Computed values

* InHfAg2 (space group Fm-3m): r²SCAN elastic constant C11 127 GPa, elastic constant C12 117 GPa, elastic constant C44 67.8 GPa
* POI3 (space group Pmn21), +1.5% uniaxial strain along [001]: rev-vdW-DF2 strain energy 0.109 meV atom⁻¹, stress along the uniaxial loading direction (positive for tension) 0.109 GPa
* Zn2CuMg4 (space group R-3m): r²SCAN hyperbolic window width 0.00 eV, mean imaginary dielectric constant ε₂ due to interband transitions at wavelengths of 800 to 2500 nm 36
* NiCo3Si8 (space group Pm-3m), +4.5% biaxial strain in the (110) plane: optB88-vdW volume 13.6 Å^3/atom
* MnTe2O5 (space group Pbcn), neutral O vacancy, site 8d at 0.19 0.21 0.19, O-rich: r2SCAN+U ΔM_net 0.0 μB
* Ag4CoSc5 (space group P4/mmm): PBEsol+SOC total magnetic moment per atom 0.05 μB/atom
* AlAg (space group Cmme): EAM (force field) (remark: doubtful: it relaxed to a cell whose proportions differ from the given one's by over 8%) volume 16.7 Å^3/atom; vs experiment: AlAg (R-3m): volume = 17.18 Å³/atom (diffraction)
* AgMn3O8 (space group C2/m): r2SCAN+U elastic constant C44 15.8 GPa, elastic constant C55 47.4 GPa, elastic constant C66 37.7 GPa, elastic constant C15 26.0 GPa, elastic constant C25 10.5 GPa, elastic constant C35 9.7 GPa
* Zn2HgBeTe4 (space group P-4m2): SevenNet-l3i5 (machine-learned potential) bulk elastic modulus 43 GPa
* PtCoO2 (space group R-3m), Lu substituting for Pt, 1 in 7: vdW-DF-cx electronic DOS in a window of about ±0.4 eV centered on the Fermi energy 0.303 states/eV per atom
* Nb3PdS6 (space group R-3): r²SCAN (ρλ)_max (worst transport axis) 31.1 ×10⁻¹⁶ Ω m², current spin polarisation P 0.0 %
* AuPdBaSb2 (space group P21/m): r2SCAN+rVV10 number of electrons in occupied 5p states per Ba atom 6.0, band center ε_5p − EF of occupied Ba states -13.55 eV, number of electrons in occupied 4d states per Pd atom 9.4, band center ε_4d − EF of occupied Pd states -3.39 eV, number of electrons in occupied 5d states per Au atom 9.7, band center ε_5d − EF of occupied Au states -4.65 eV
* La2Ir3GaAl4 (space group P-4m2): r²SCAN magnitude of the Ga quadrupole coupling constant 22.1 MHz, highest ν_NQR(Ga) 11.0 MHz
* Zr2Co2Ni (space group Immm): r²SCAN shortest Co–Co distance 2.24 Å, minimum Co–Ni interatomic distance 2.45 Å, minimum Zr–Co interatomic distance 2.57 Å
* VOF2 (space group Imm2), spins up-up-down-down: rev-vdW-DF2 total magnetic moment per atom 0.00 μB/atom
* TiO2(B) (space group C2/m), +1.5% shear strain between [001] and [010]: HISS calculated E_gap 5.14 eV; vs experiment: TiO2 (TiO2 (B), C2/m): band gap = 3.0 eV (n-type)